chalcopyrite ZnSiAs2 in I-42d (temperature: 300) was studied in PBEsol, where its phonon contribution to the thermal conductivity along c at room temperature (Peierls–Boltzmann equation, GGA-PBEsol) equals 17.37 W/m-K. As measured, it has a thermal conductivity of 14 W/(m K) (300 K).